Within r2SCAN, Co2ZnSi (Fm-3m) is found to have a density of 8.11 g/cm³, an energy above competing phases of 24 meV/atom, a cohesive energy of 4.14 eV/atom and a states at Fermi level of 0.30 per eV per atom. LiBeB3N4 (R3m) was studied in r2SCANh, where its density equals 2.18 g/cm³. Within HSE06, Ba2Si (Fm-3m) is found to have a volume of 42.6 Å³/atom. LiZn2FeO4 (I4/mmm) was studied in a learned potential, quasi-harmonic to first order, on a structure that the potential relaxed and DFT didn't, where its mean linear thermal expansion at 300 K by a learned potential equals 13.8 10⁻⁶/K, its mean Grüneisen parameter at 300 K by a learned potential equals 1.93, its thermal pressure coefficient at 300 K by a learned potential equals 6.91 MPa/K, its thermal expansion along a at 300 K by a learned potential equals 8.9 10⁻⁶/K, its thermal expansion along b at 300 K by a learned potential equals 8.9 10⁻⁶/K and its thermal expansion along c at 300 K by a learned potential equals 23.6 10⁻⁶/K. Within PBEsol, HfZr3O8 (Amm2) (-2% (001) biaxial strain) is found to have an electron effective mass of 0.84 m_e. CaLaH5 (I4_1md) was studied in r2SCAN, where its computed band gap equals 1.31 eV. RbTmO2 (R-3m) was studied in r2SCAN, where its formation energy equals -3.03 eV/atom. Within PBEsol, alpha-molybdenum diboride (P6/mmm) is found to have a lowest optical phonon at the zone centre (negative if imaginary) of 297.2 cm⁻¹. Within LAK, Sn3WO8 (Immm) is found to have a density of states within about 0.4 eV of the Fermi level of 0.184 states/eV per atom. Within LDA, rock-salt lanthanum monotelluride (remark: without LO-TO splitting) is found to have a highest zone-center phonon of 161 cm-1. Within r2SCAN, osmium sesquisilicide (Os2Si3) (P-4c2) is found to have a volume of 14.0 Å³/atom. Experimentally, it has a volume of 13.75 Å³/atom (diffraction). A two-dimensional (2D) nanosheet of indium monosulfide (InS) (C2/m) (layer number N = 1) was studied in PBE+D3(BJ), where its cleavage energy equals 0.50 J/m2. Sr3Al2O5Te (P2_13) was studied in r2SCAN with independent particles and HSE06's gap, at 589 nm, where its birefringence at 589 nm, if that lies below the direct gap equals 0.000 and its refractive index at 589 nm, if that lies below the direct gap equals 1.93. La2NiWO6 (P2_1/c) was studied in r2SCAN, where its magnetic moment equals 0.00 μB/atom. Within HSE06, InTeI (Pmn2_1) is found to have a computed band gap of 2.31 eV. Nb2CP (P63/mmc) was studied in PBEsol, where its resistivity at 300 K equals 15.5 μΩ cm. Within r2SCAN, RbAgV2Se4 (R-3m) is found to have a magnetic moment of 0.00 μB/atom. ε-FeO(OH) (Pmn21) (double counting: following, kelvin: 600) was studied in PBEsol+DMFT at 600 K, paramagnetic, where its paramagnet's gap by DMFT equals 4.0 eV, its paramagnet's largest lasting local moment along one axis by DMFT equals 4.7 μB and its largest instantaneous local moment along one axis by DMFT equals 4.74 μB. Within r2SCAN+D3, trigonal selenium (P3_121) is found to have a volume of 27.1 Å³/atom. In the lab, it shows a volume of 27.10 Å³/atom (diffraction). Within PBE, wurtzite aluminum nitride (external pressure of 4 GPa) is found to have a lowest optical phonon at the zone centre (negative if imaginary) of 237.1 cm⁻¹. HfNb2TaC4 (R3m) (in the unit cell of HfNb2VC4) was studied in r2SCAN, where its mean distance to the nearest neighbour equals 2.211 Å and its mean distance from the Ta site to its 6 nearest neighbours equals 2.204 Å. SrVN2 (P4/nmm) was studied in r2SCAN, where its density equals 4.97 g/cm³. Within PET-OMat-S (machine-learned potential), Al4As3Sb (Pmm2) (remark: without LO-TO splitting) is found to have a highest zone-center phonon of 365 cm-1. Within PBEsol, TiS2 (I41/amd) is found to have a volume of 18.9 Å³/atom. In the lab, TiS2 (C2/m) shows a volume of 39.12 Å³/atom (diffraction).